DFT results

Crystal	Space group	Case	Functional	Remark	Result	experiment
Be3CdTe4	P-43m	on the lattice of Be3ZnTe4	DFT (PBEsol)	-	lowest zone-centre optic mode frequency (negative when imaginary) 58.89 1/cm	-
FeSi-type RuGe	-	-	DFT (r2SCAN)	-	mean atomic volume 14.3 Å3/atom	-
antimony(III,V) oxide (SbO2)	#5	-	DFT (r2SCAN)	-	mean atomic volume 17.2 Å3/atom	SbO2 (Pna21): volume 12.81 Å³/atom (diffraction)
amorphous La20Al20O60	-	Hf incorporated on the La site (HfLa), site-to-site average	hybrid DFT (HSE06)	this method failed its lab check; a learned potential made the glass; only 3 of 6 sites gave a value	U_eff (q = 0) 0.46 eV	-